{"formula": "1T-ZrTe2", "sg": "P-3m1", "xc": "r2SCAN+D4, harmonic", "r2SCAN vibrational entropy at 298 K [J/(mol K)]": 127.5, "DFT (r2SCAN) frequency of the lowest-lying period-doubling lattice mode (imaginary taken as negative) [cm^-1]": 22, "high-to-low edge ratio of the lowest-lying vibrational band gap at the r2SCAN level (1 if no gap opens)": 1, "highest Γ-point phonon frequency without LO-TO splitting (r2SCAN) [cm^-1]": 213, "r2SCAN wavenumber of the lowest Γ-point optical phonon (negative when imaginary) [cm^-1]": 103, "phonon DOS centroid (r2SCAN) [cm^-1]": 112, "experimental value": "standard entropy 124.2 J/(mol K) (298.15 K, low-temperature calorimetry)"}
{"formula": "orthorhombic La3Ge2Cl", "sg": "Immm", "xc": "r2SCAN, harmonic", "r2SCAN vibrational entropy at 298 K [J/(mol K)]": 241.8, "DFT (r2SCAN) frequency of the lowest-lying period-doubling lattice mode (imaginary taken as negative) [cm^-1]": 45, "highest Γ-point phonon frequency without LO-TO splitting (r2SCAN) [cm^-1]": 165, "phonon DOS centroid (r2SCAN) [cm^-1]": 120, "zero-point energy EZP from r2SCAN phonons [meV per atom]": 22.3, "r2SCAN most negative phonon frequency (0 if no imaginary modes) [cm^-1]": 0}
{"formula": "K2Zn3SnAs4", "sg": "Cm", "xc": "r2SCAN+rVV10, harmonic", "r2SCAN vibrational entropy at 298 K [J/(mol K)]": 389, "DFT (r2SCAN) frequency of the lowest-lying period-doubling lattice mode (imaginary taken as negative) [cm^-1]": 33, "highest Γ-point phonon frequency without LO-TO splitting (r2SCAN) [cm^-1]": 246, "phonon DOS centroid (r2SCAN) [cm^-1]": 137, "zero-point energy EZP from r2SCAN phonons [meV per atom]": 25.5, "high-to-low edge ratio of the lowest-lying vibrational band gap at the r2SCAN level (1 if no gap opens)": 1.04}
{"formula": "nevskite (bismuth monoselenide) (BiSe)", "xc": "r2SCAN+rVV10, harmonic", "r2SCAN vibrational entropy at 298 K [J/(mol K)]": 95.2, "DFT (r2SCAN) frequency of the lowest-lying period-doubling lattice mode (imaginary taken as negative) [cm^-1]": 10, "highest Γ-point phonon frequency without LO-TO splitting (r2SCAN) [cm^-1]": 175, "phonon DOS centroid (r2SCAN) [cm^-1]": 95, "zero-point energy EZP from r2SCAN phonons [meV per atom]": 17.7, "high-to-low edge ratio of the lowest-lying vibrational band gap at the r2SCAN level (1 if no gap opens)": 1, "experimental value": "standard entropy 101.2 J/(mol K) (298.15 K, heat capacity integration), highest zone-centre phonon 156 cm⁻¹ (single crystal, Raman at room temperature)"}
{"formula": "Li8Ca3MgF16", "sg": "P4mm", "xc": "r2SCAN, harmonic", "r2SCAN vibrational entropy at 298 K [J/(mol K)]": 563, "DFT (r2SCAN) frequency of the lowest-lying period-doubling lattice mode (imaginary taken as negative) [cm^-1]": 14, "highest Γ-point phonon frequency without LO-TO splitting (r2SCAN) [cm^-1]": 633, "phonon DOS centroid (r2SCAN) [cm^-1]": 307, "zero-point energy EZP from r2SCAN phonons [meV per atom]": 57.2, "r2SCAN most negative phonon frequency (0 if no imaginary modes) [cm^-1]": 0}
{"formula": "orthorhombic rubidium silver selenide (RbAgSe4)", "sg": "P2_12_12_1", "xc": "r2SCAN+rVV10, harmonic", "r2SCAN vibrational entropy at 298 K [J/(mol K)]": 272.4, "DFT (r2SCAN) frequency of the lowest-lying period-doubling lattice mode (imaginary taken as negative) [cm^-1]": 16, "highest Γ-point phonon frequency without LO-TO splitting (r2SCAN) [cm^-1]": 250, "phonon DOS centroid (r2SCAN) [cm^-1]": 113, "zero-point energy EZP from r2SCAN phonons [meV per atom]": 21.0, "high-to-low edge ratio of the lowest-lying vibrational band gap at the r2SCAN level (1 if no gap opens)": 1.15}
{"formula": "tetragonal magnesium copper arsenide (MgCuAs)", "sg": "P4/nmm", "xc": "r2SCAN, harmonic", "r2SCAN vibrational entropy at 298 K [J/(mol K)]": 106.2, "DFT (r2SCAN) frequency of the lowest-lying period-doubling lattice mode (imaginary taken as negative) [cm^-1]": 48, "highest Γ-point phonon frequency without LO-TO splitting (r2SCAN) [cm^-1]": 258, "phonon DOS centroid (r2SCAN) [cm^-1]": 155, "zero-point energy EZP from r2SCAN phonons [meV per atom]": 28.9, "r2SCAN most negative phonon frequency (0 if no imaginary modes) [cm^-1]": 0}